{"compound": "A15 Nb3Os", "space_group": "Pm-3n", "method": "r²SCAN", "volume [A^3/atom]": 17.0, "measured": "volume 16.79 Å³/atom (diffraction)"}
{"compound": "Cs3NaSe4", "space_group": "Immm", "method": "HSE06", "volume [A^3/atom]": 40.3}
{"compound": "cubic TaTiWMo", "space_group": "F-43m", "method": "LDA", "volume [A^3/atom]": 15.5}
{"compound": "orthorhombic HfTi5", "space_group": "Immm", "method": "r²SCAN", "volume [A^3/atom]": 18.2}
{"compound": "rhombohedral Na3Cd3ReO8", "space_group": "R-3m", "method": "r²SCAN", "volume [A^3/atom]": 13.7}
{"compound": "rhombohedral SnGeTe3", "space_group": "R-3", "method": "rVV10", "volume [A^3/atom]": 32.9}
{"compound": "tetragonal BaPt6Sb4", "space_group": "I-42m", "method": "r²SCAN", "volume [A^3/atom]": 22.0}
{"compound": "monoclinic Pb4Cd2TeSSe4", "space_group": "C2", "system": "-0.8% biaxial strain in the (100) plane", "method": "PET-OMAD-S (machine-learned potential)", "volume [A^3/atom]": 26.5}
{"compound": "orthorhombic Sc3Zr", "space_group": "Cmmm", "method": "PET-OMat-S (machine-learned potential)", "volume [A^3/atom]": 24.0}
{"compound": "orthorhombic Cu2CdSnSeTe3", "space_group": "Aem2", "method": "PBEsol", "volume [A^3/atom]": 28.0}
{"compound": "monoclinic Co2Ru4Ni6Cu3", "space_group": "C2/m", "method": "PET-OMat-S (machine-learned potential)", "volume [A^3/atom]": 11.8}
{"compound": "Pd4Ag3Au2", "space_group": "C2/m", "method": "r²SCAN", "volume [A^3/atom]": 16.2}
{"compound": "cubic ZnO2", "space_group": "Pa-3", "system": "-1.5% uniaxial strain along [111]", "method": "PET-MAD-S 1.6+D3(BJ) (machine-learned potential)", "volume [A^3/atom]": 9.5}
{"compound": "body-centered tetragonal In", "system": "+2% uniaxial strain along [001]", "method": "TM", "volume [A^3/atom]": 25.2, "measured": "unstrained In (I4/mmm): volume 26.02 Å³/atom (diffraction)"}
{"compound": "tetragonal Rh6IrAl", "space_group": "P4/mmm", "method": "r²SCAN", "volume [A^3/atom]": 13.8}
{"compound": "monoclinic HgCd2Te3", "space_group": "Cc", "method": "r2SCAN+rVV10", "volume [A^3/atom]": 34.6}
{"compound": "CuN3", "space_group": "I41/amd", "method": "rev-vdW-DF2", "volume [A^3/atom]": 12.4}
{"compound": "tetragonal Zr5Ru4Pt", "space_group": "P4/mmm", "method": "r²SCAN", "volume [A^3/atom]": 17.6}
{"compound": "trigonal Sc2TaC2Br", "space_group": "P-3m1", "method": "r²SCAN", "volume [A^3/atom]": 14.6}
{"compound": "orthorhombic Mg2HF3", "space_group": "Amm2", "method": "r²SCAN", "volume [A^3/atom]": 10.7}
{"compound": "tetragonal Ag2BeGeO4", "space_group": "I-4", "method": "r²SCAN", "volume [A^3/atom]": 11.8}
{"compound": "monoclinic YTiO3F", "space_group": "C2/m", "method": "r²SCAN", "volume [A^3/atom]": 13.6}
{"compound": "hexagonal Ti2MoRuN4", "space_group": "P-6m2", "method": "r2SCAN-L", "volume [A^3/atom]": 10.0}
{"compound": "MgNiPd4Ga2", "space_group": "P4/mmm", "method": "r²SCAN", "volume [A^3/atom]": 14.1}
{"compound": "rhombohedral BiSc7In8F48", "space_group": "R-3", "method": "r2SCAN0", "volume [A^3/atom]": 16.1}
{"compound": "trigonal NaScTe2", "space_group": "P-3m1", "method": "r2SCAN+rVV10", "volume [A^3/atom]": 28.6}
{"compound": "PdPt4Cu4", "space_group": "I4/mmm", "method": "r²SCAN", "volume [A^3/atom]": 13.7}
{"compound": "trigonal NaLi2YP2", "space_group": "P-3m1", "method": "PBEsol", "volume [A^3/atom]": 17.2}
{"compound": "monoclinic Na2HgSiO4", "space_group": "Pc", "method": "r²SCAN", "volume [A^3/atom]": 13.9}
{"compound": "trigonal NbSnPtS6", "space_group": "P3m1", "method": "rev-vdW-DF2", "volume [A^3/atom]": 20.3}
{"compound": "triclinic C9Fe3O9Te2", "space_group": "P-1", "system": "at 0.5 GPa", "method": "r2SCAN+rVV10", "volume [A^3/atom]": 15.7, "measured": "C9Fe3O9Te2 (P-1) at ambient pressure: volume 17.23 Å³/atom (diffraction)"}
{"compound": "orthorhombic TlCoCl3", "space_group": "Pbca", "method": "r2SCAN+U", "volume [A^3/atom]": 25.0}